DFT results

[DFT (r2SCAN)] RhPdAuSn in Pmmm: theoretical bandgap = 0.00 eV
[r2SCAN+rVV10] TlInPbBr2I2 in Cm: theoretical bandgap = 1.92 eV
[DFT (LDA)] YScZnIn in F-43m, constrained to the YScAgIn lattice: theoretical bandgap = 0.00 eV
[hybrid DFT (HSE06)] RbCrP2Se4S3 in C2: theoretical bandgap = 2.68 eV
[hybrid DFT (HSE06)] delafossite ScCuO2 in R-3m: theoretical bandgap = 3.63 eV [lab value: optical gap 3.88 eV (3-layer polytype, powder, UV-vis absorption spectra)]
[hybrid DFT (HSE06)] TaNb2 in Cmcm: theoretical bandgap = 0.00 eV
[DFT (r2SCAN)] RhInGe in P-62m: theoretical bandgap = 0.00 eV
[DFT (r2SCAN)] W7Cu in C2/m: theoretical bandgap = 0.00 eV